Calculated properties

HISS predicts that NbW3 (P4/mmm) has an elastic constant C13 of 193.7 GPa, an elastic constant C33 of 508.9 GPa, an elastic constant C44 of 113.8 GPa, a Poisson's ratio (Hill average) of 0.310, a longitudinal speed of sound in a polycrystal of 5.370 km/s and a transverse speed of sound in a polycrystal of 2.815 km/s.

PBEsol predicts that V2Al (I4/mmm) (in the Nb2Al lattice) has an elastic constant C13 of 30.75 GPa, an elastic constant C33 of 116.7 GPa, an elastic constant C44 of 65.35 GPa, a Poisson's ratio (Hill average) of 0.164, a longitudinal speed of sound in a polycrystal of 5.337 km/s and a transverse speed of sound in a polycrystal of 3.383 km/s.

LDA predicts that FrYTe2 (P63/mmc) has an elastic constant C13 of 23.07 GPa, an elastic constant C33 of 64.93 GPa, an elastic constant C44 of 22.67 GPa, a Poisson's ratio (Hill average) of 0.267, a longitudinal speed of sound in a polycrystal of 3.000 km/s and a transverse speed of sound in a polycrystal of 1.692 km/s.

PBEsol predicts that Cd2Be2SSe3 (P3m1) has an elastic constant C13 of 41.76 GPa, an elastic constant C33 of 149.9 GPa, an elastic constant C44 of 16.16 GPa, a Poisson's ratio (Hill average) of 0.337, a longitudinal speed of sound in a polycrystal of 4.330 km/s and a transverse speed of sound in a polycrystal of 2.148 km/s.

PBEsol gives MoZrCrRu (P4mm) an elastic constant C13 of 149.6 GPa, an elastic constant C33 of 356.7 GPa, an elastic constant C44 of 53.95 GPa, a Poisson's ratio (Hill average) of 0.344, a longitudinal speed of sound in a polycrystal of 5.902 km/s and a transverse speed of sound in a polycrystal of 2.879 km/s.

PBEsol gives TiAuAl (P-6m2) an elastic constant C13 of 81.77 GPa, an elastic constant C33 of 197.3 GPa, an elastic constant C44 of 62.57 GPa, a Drude plasma energy (mean over directions) of 3.792 eV, a Drude plasma energy (in the basal plane) of 2.836 eV and a Drude plasma energy (along c) of 5.201 eV.

PBEsol gives NiSiP2 (P-4m2) an elastic constant C13 of 105.5 GPa, an elastic constant C33 of 199.4 GPa, an elastic constant C44 of 53.65 GPa, a Poisson's ratio (Hill average) of 0.336, a longitudinal speed of sound in a polycrystal of 6.856 km/s and a transverse speed of sound in a polycrystal of 3.411 km/s.

HISS predicts that MgBeHg2S4 (I-42m) has an elastic constant C13 of 61.01 GPa, an elastic constant C33 of 89.61 GPa, an elastic constant C44 of 37.39 GPa, a Poisson's ratio (Hill average) of 0.333, a longitudinal speed of sound in a polycrystal of 4.460 km/s and a transverse speed of sound in a polycrystal of 2.233 km/s.

PBEsol predicts that Mn2IrN (P-6m2) has an elastic constant C13 of 240.6 GPa, an elastic constant C33 of 670.6 GPa, an elastic constant C44 of 142.7 GPa, a Poisson's ratio (Hill average) of 0.279, a longitudinal speed of sound in a polycrystal of 6.843 km/s and a transverse speed of sound in a polycrystal of 3.791 km/s.

vdW-DF predicts that Au3Ag (I4/mmm) has an elastic constant C13 of 96.03 GPa, an elastic constant C33 of 120.0 GPa, an elastic constant C44 of 36.04 GPa, a Poisson's ratio (Hill average) of 0.398, a longitudinal speed of sound in a polycrystal of 2.987 km/s and a transverse speed of sound in a polycrystal of 1.232 km/s.

PBEsol gives Ba2MgS3 (P-3m1) an elastic constant C13 of 39.43 GPa, an elastic constant C33 of 89.10 GPa, an elastic constant C44 of 34.49 GPa, a Poisson's ratio (Hill average) of 0.314, a longitudinal speed of sound in a polycrystal of 4.486 km/s and a transverse speed of sound in a polycrystal of 2.337 km/s.

PBEsol gives CeCuOSe (P4/nmm) an elastic constant C13 of 58.42 GPa, an elastic constant C33 of 110.3 GPa, an elastic constant C44 of 29.96 GPa, a largest spin moment on one atom of 0.806 μB, a Poisson's ratio (Hill average) of 0.300 and a longitudinal speed of sound in a polycrystal of 4.295 km/s.

PBEsol predicts that Hf2NbGe (P4/mmm) has an elastic constant C13 of 95.09 GPa, an elastic constant C33 of 227.3 GPa, an elastic constant C44 of 74.08 GPa, a Poisson's ratio (Hill average) of 0.328, a longitudinal speed of sound in a polycrystal of 4.269 km/s and a transverse speed of sound in a polycrystal of 2.158 km/s.

LDA predicts that AuSiP2 (P-4m2) has an elastic constant C13 of 95.42 GPa, an elastic constant C33 of 182.4 GPa, an elastic constant C44 of 55.73 GPa, a Poisson's ratio (Hill average) of 0.347, a longitudinal speed of sound in a polycrystal of 4.991 km/s and a transverse speed of sound in a polycrystal of 2.413 km/s.

PBEsol predicts that Li2AlGaSe4 (I-4) has an elastic constant C13 of 34.62 GPa, an elastic constant C33 of 52.23 GPa, an elastic constant C44 of 26.44 GPa, a median energy of the optical transitions of 5.627 eV, a Poisson's ratio (Hill average) of 0.311 and a longitudinal speed of sound in a polycrystal of 3.997 km/s.

BEEF-vdW predicts that LiIrO2 (R-3m) has an elastic constant C13 of 62.20 GPa, an elastic constant C33 of 145.0 GPa, an elastic constant C44 of 13.56 GPa and a Poisson's ratio (Hill average) of 0.393.

PBEsol gives Pt (I4/mmm) an elastic constant C13 of 204.1 GPa, an elastic constant C33 of 541.5 GPa, an elastic constant C44 of 124.1 GPa and a Poisson's ratio (Hill average) of 0.380. In the lab, Pt (Fm-3m) shows a Poisson's ratio of 0.39 (298 K).

PBEsol gives SrPd2In (R-3m) an elastic constant C13 of 21.41 GPa, an elastic constant C33 of 63.02 GPa, an elastic constant C44 of 16.67 GPa, a Drude plasma energy (mean over directions) of 5.989 eV, a Drude plasma energy (in the basal plane) of 6.768 eV and a Drude plasma energy (along c) of 3.997 eV.

PBEsol gives Cs2PbCl2At2 (I4/mmm) an elastic constant C13 of 4.39 GPa, an elastic constant C33 of 24.16 GPa, an elastic constant C44 of 1.24 GPa and a Poisson's ratio (Hill average) of 0.345.

PBEsol gives Mg2CdZn2O5 (R-3m) an elastic constant C13 of 104.9 GPa, an elastic constant C33 of 297.2 GPa, an elastic constant C44 of 64.64 GPa, a Poisson's ratio (Hill average) of 0.303, a longitudinal speed of sound in a polycrystal of 6.638 km/s and a transverse speed of sound in a polycrystal of 3.526 km/s.

PBEsol predicts that ZnSc2GeN4 (I-42m) has an elastic constant C13 of 131.1 GPa, an elastic constant C33 of 204.3 GPa, an elastic constant C44 of 57.11 GPa, a Poisson's ratio (Hill average) of 0.358, a longitudinal speed of sound in a polycrystal of 6.903 km/s and a transverse speed of sound in a polycrystal of 3.247 km/s.

PBEsol gives ZrAuGa2 (P4/mmm) an elastic constant C13 of 94.06 GPa, an elastic constant C33 of 190.5 GPa, an elastic constant C44 of 63.16 GPa, a Drude plasma energy (mean over directions) of 5.002 eV, a Drude plasma energy (in the basal plane) of 4.702 eV and a Drude plasma energy (along c) of 5.553 eV.

PBEsol predicts that MgAgI3 (R-3) has an elastic constant C13 of 4.89 GPa, an elastic constant C33 of 11.34 GPa, an elastic constant C44 of 2.64 GPa, a Poisson's ratio (Hill average) of 0.299, a longitudinal speed of sound in a polycrystal of 2.100 km/s and a transverse speed of sound in a polycrystal of 1.124 km/s.

PBEsol gives Cd5OS4 (I-4m2) an elastic constant C13 of 61.22 GPa, an elastic constant C33 of 70.64 GPa, an elastic constant C44 of 22.99 GPa, a Poisson's ratio (Hill average) of 0.387, a longitudinal speed of sound in a polycrystal of 4.158 km/s and a transverse speed of sound in a polycrystal of 1.786 km/s.